Computed values

## (100)-oriented YMnFeSi2 surface [I-4m2], 5.8 Å film
PBEsol results
work function: 4.03 eV

## ScAl2 [Cmmm]
r²SCAN results
shear modulus: 68 GPa
Young's modulus: 161 GPa

## Sr2YRuO6 [P21/c], neutral Y vacancy, Y-rich
r²SCAN results
unrelaxed formation energy: 13.20 eV
change of net moment: 0.8 μB

## TlSbP2S6 [P2_1]
HSE06 results
calculated least direct gap: 2.68 eV
calculated band gap with spin-orbit coupling: 2.55 eV
calculated least direct gap with spin-orbit coupling: 2.61 eV
experimental value: band gap = 2.34 eV (powder, diffuse reflectance)

## (11-1)-oriented La5Ta2O12 surface [C2/m]
r²SCAN results
surface energy: 0.95 J/m2

## amorphous Hf40Y23Al21Zr16 oxynitride with 7% N
r2SCAN+rVV10 results
remark: a learned potential made the glass
Cahill-Pohl minimum thermal conductivity at 300 K: 1.0 W/(m K)
Cahill-Pohl minimum thermal conductivity at high temperature: 1.1 W/(m K)
longitudinal speed of sound: 5.43 km/s
transverse speed of sound: 2.82 km/s

## Ta4CN3 [P-6m2]
the RPA on the rivals' mixture (on r2SCAN's orbitals) results
energy above the rivals' mixture by the RPA: 85 meV per atom

## CaYRh4Sn2 [P-6m2]
r²SCAN results
remark: metallic, and in good metals electrons carry most of the heat
bulk over shear modulus: 2.15
longitudinal sound speed: 4.14 km/s
transverse sound speed: 2.22 km/s
mean sound speed: 2.48 km/s
Debye temperature: 273 K
minimum lattice thermal conductivity: 0.65 W/(m K)

## Y2IrAg [P4/mmm]
r²SCAN results
interband ε2 (0.5 eV): 48
interband ε2 (0.75 eV): 29
interband ε2 (1 eV): 11
interband ε2 (1.25 eV): 8.7
interband ε2 (1.5 eV): 9.6
interband ε2 (2 eV): 7.7

## Li2Ti3Pd2AuInAl2 [Imm2]
r2SCAN, on the structure from B3LYP, of the electrons alone, at long wavelengths results
refractive index in r2SCAN: 4.926
birefringence in r2SCAN: 0.085

## Ba2MgSbO6 [R-3m]
r²SCAN results
magnetisation: 0.081 T
spin polarisation at Fermi level: -100 %

## BaAgSeF [P4/nmm]
r2SCAN shifted to the HSE06 gap results
refractive index at 589 nm (across c): 2.49
refractive index at 589 nm (along c): 2.39

## K3PrAc2Se6 [C2/m]
r2SCAN+rVV10 shifted to the HSE06 gap results
refractive index at 589 nm (at 34° from c): 2.24
refractive index at 589 nm (along b): 2.39
refractive index at 589 nm (at 49° from a): 2.39

## AgIn3Sn [Fmmm]
r²SCAN results
reflectance (450 nm): 84 %
reflectance (550 nm): 85 %
reflectance (633 nm): 86 %
reflectance (650 nm): 86 %

## Mg3HgSe4 [Pmn2_1], p-type conduction
r2SCAN with spin–orbit coupling results
highest power factor over relaxation time (300 K): 7.6 ×10¹⁰ W/(m K² s)
highest power factor over relaxation time (600 K): 19 ×10¹⁰ W/(m K² s)
highest power factor over relaxation time (900 K): 28 ×10¹⁰ W/(m K² s)

## BaAgAuGeSe4 [C2]
r2SCAN+rVV10 results
elastic constant (C44): 11.6 GPa
elastic constant (C55): 13.7 GPa
elastic constant (C66): 11.3 GPa
elastic constant (C15): -15.1 GPa
elastic constant (C25): -0.4 GPa
elastic constant (C35): -10.9 GPa